First-principles data

Crystal, Space group, Case, Method, Remark, Result, measured
PtBi4 intermetallic, I4_1/a, -, r2SCAN+rVV10, -, Bi-site Vzz -9.59 ×10²¹ V/m²; bismuth electric field gradient (EFG) asymmetry parameter 0.85; magnitude of e²qQ/h at the Bi site 97.8 MHz; frequency of the uppermost Bi NQR line 15.3 MHz, -
Nb2Se3, P21/m, -, r2SCAN, -, bare Drude plasma energy 1.75 eV; unscreened plasma energy (minimum over polarisation directions) 1.23 eV; first (lowest) plasmon energy 21.43 eV; total solar absorptance of an opaque surface 59 %; daylight transmission at 10 nm thickness 36 %; width of the photon-energy range with hyperbolic dispersion 0.00 eV, -
cesium scandium sulfide CsScS2, R3m, "(11-20) face, slab thickness = 9.6 Å", PBEsol, -, surface energy γ 0.45 J m⁻², -
HfZrRu intermetallic, I4mm, -, r2SCAN, -, mean Bader effective charge QB of Hf 0.79 e; mean Bader effective charge QB of Zr 0.97 e; mean Bader effective charge QB of Ru -1.68 e, -
CaZn2Al2 intermetallic, I4/mmm, -, r2SCAN, -, a-axis plasma energy 6.5 eV; c-axis plasma frequency 6.0 eV, -
SrAl2P2O8F2, P2_12_12_1, -, r2SCAN, -, energy above the hull (EAH) 0.0 meV/atom; cohesive energy of the solid 5.85 eV atom⁻¹; density 3.58 g/cm3, SrAl2P2O8F2 (orthorhombic): density = 3.59 g/cm³ (calculated from X-ray cell)
L12 Fe3Ge, -, +1% (001) biaxial strain, PBEsol, -, volume 11.6 Å3/atom, unstrained Fe3Ge (P63/mmc): volume = 12.21 Å³/atom (diffraction)
cesium rubidium sulfide CsRbS, P4/nmm, -, r2SCAN+rVV10, -, energy above the hull (EAH) 31 meV/atom; cohesive energy of the solid 2.80 eV atom⁻¹; density 3.39 g/cm3, -
InZn2SbO6, R3, -, r2SCAN, -, total magnetic moment per atom 0.00 μB per atom, -
Fe2Co intermetallic, Fmmm, "(001) face, slab thickness = 11.9 Å", r2SCAN, -, total magnetic moment per atom 2.43 μB per atom, -
strontium cobalt palladium oxide SrCoPdO6, P-31m, +2% axial strain along [0001] at fixed cross-section, PBEsol, -, largest local spin magnetic moment μ_spin 1.135 μB; uniaxial normal stress (compression negative) 2.229 GPa, -
YMgInS4, Imma, "Y vacancy, in the growth that favours it most", r2SCAN with HSE06 band edges, further charges may be stable, ΔHf (EF = E_VBM + Eg/2) 2.48 eV, -
Ta0.53Al0.31Nb0.16Ox glass, -, -, r2SCAN+rVV10, a learned potential made the glass, density 6.008 g/cm3; Young's modulus (Y) 91.995 GPa; mean cation coordination number 5.258; bond length averaged over all bonds 1.921 angstrom; formation energy E_f -3.024 eV atom⁻¹, -
Sr5NiCu4, Cmcm, -, r2SCAN, -, E_f -0.02 eV atom⁻¹, -
Zn4TeSe2S, I-42m, -, r2SCAN, -, √⟨u²⟩ per Cartesian component for Zn at 0 K 0.048 angstrom; √⟨u²⟩ per Cartesian component for Te at 0 K 0.038 angstrom; √⟨u²⟩ per Cartesian component for Se at 0 K 0.042 angstrom; √⟨u²⟩ per Cartesian component for S at 0 K 0.050 angstrom, -
silver magnesium gallium telluride AgMgGaTe3, Cm, -, r2SCAN+rVV10, without LO-TO splitting, highest Γ-point phonon frequency 269 cm-1, -
In2PuO6, P42/mnm, -, r2SCAN, -, in-plane electron effective mass m*ab 8.7 m_0; conduction-band effective mass along c 2.7 m_0, -
LaSeF, P63/mmc, +2% biaxial strain in the (0001) plane, PET-OMat-S (machine-learned potential), -, strain energy 9.005 meV/atom; average in-plane stress (σxx + σyy)/2 (tensile > 0) 3.262 GPa, -
Mg2AgGa3 intermetallic, Pmm2, -, r2SCAN, -, PDOS(EF) of silver 4d orbitals per eV per atom of Ag 0.054; PDOS(EF) of gallium 4s orbitals per eV per atom of Ga 0.095; PDOS(EF) of gallium 4p orbitals per eV per atom of Ga 0.37, -
LaCaON, P4/mmm, mobile holes (h⁺), HSE06 with spin–orbit coupling, -, thermopower at 900 K for a doping level of 1e+18 cm⁻³ 533 μV K⁻¹; thermopower at 900 K for a doping level of 1e+19 cm⁻³ 452 μV K⁻¹; thermopower at 900 K for a doping level of 1e+20 cm⁻³ 267 μV K⁻¹; thermopower at 900 K for a doping level of 1e+21 cm⁻³ 134 μV K⁻¹, -
Ta6NbW intermetallic, Cmmm, -, r2SCAN, -, σ_abs/V for a small spherical nanoparticle in water at λ = 400–700 nm 16 μm²/μm³; σ_abs/V for a small spherical nanoparticle in water at λ = 700–1350 nm 5.0 μm²/μm³, -
P-3m1 SrZn2As2(10-11) deposited on I-42d CuGaSe2(101), -, -, r2SCAN+rVV10 with HSE06 band edges, -, valence band lineup (film measured from the substrate) 0.958 eV; conduction band lineup (film measured from the substrate) 0.682 eV, -
Li4Ca2MgSi2N6, C2/m, Li vacancy, r2SCAN with HSE06 band edges, further charges may be stable, zero-phonon line for electron capture in charge state 0 3.83 eV; E_rel (e⁻ capture at q = 0) 0.81 eV; average phonon energy ⟨ħω⟩ for electron trapping at a defect of charge 0 72 meV; lower bound on the Huang–Rhys factor S for electron capture in charge state 0 11.4; classical energy barrier to non-radiative electron capture by the defect in charge state 0 2.79 eV; photoluminescence peak energy for radiative recombination of a conduction-band electron with the defect in charge state 0 3.01 eV, -
calcium diselenite (CaSe2O5), C2/c, "(001) face, slab thickness = 13.4 Å", r2SCAN, -, conduction band minimum below the vacuum level 3.01 eV, -
Mn2Co4Zn2C, I4/mmm, -, r2SCAN, -, "optical dielectric constant (real part, 633 nm) 1.9; imaginary relative permittivity (2nk) at 633 nm 22", -
SrCaVF6, P-31c, "(10-12) surface, ending in 2 F over F", r2SCAN+U, -, Δz of surface F (positive away from the slab center) -0.07 angstrom, -
"junction between CdTe and MgTe, strained to MgTe (001)", -, -, HSE06 with spin–orbit coupling, -, conduction band lineup (second layer measured from the first layer) 1.01 eV; valence band lineup (first layer measured from the second layer) 0.731 eV; computed Eg(first layer) 1.26 eV; computed Eg(second layer) 3.00 eV, -
Ti2Sm2O5S2, I4/mmm, O_{S}, r2SCAN with HSE06 band edges, -, no. of unpaired e⁻ (charge +1) 1; no. of unpaired e⁻ (charge 0) 0.00, -
Be2Cd3STe4, R3m, -, PET-OMAD-S (machine-learned potential), -, lowest optical phonon frequency at Γ (imaginary shown as negative) 19.54 cm-1, -
Zn2TeS, P-4m2, -, HSE06 with spin–orbit coupling, -, Seebeck coefficient α at 900 K without doping -458 μV K⁻¹, -
"HfN(111)//GaN(0001) interface, Zn on Ga site", -, at a coverage of 2.85 × 10¹⁴ atoms cm⁻², r2SCAN, another sort of site lies lower; a lone dopant may differ; an idealized interface; this method failed its lab check on Si and Ge, "energy at the Ga site in bulk GaN relative to the main interface site 1.15 eV; energy to move the impurity from the main interface site to the Ga site in the fifth GaN atomic layer 0.84 eV; E_rel (replacing Ga, GaN atomic layer 3, ref. main interface site) 0.56 eV; total energy with the impurity replacing Ga in the first atomic layer of GaN minus that with it at the main interface site 0.00 eV; ΔE (substituting for Hf in HfN atomic layer 2, relative to the main interface site) -0.37 eV", -
Ba2AuIn3 intermetallic, Cm, -, PBEsol, -, lowest optical phonon frequency at Γ (imaginary shown as negative) 42.99 cm-1, -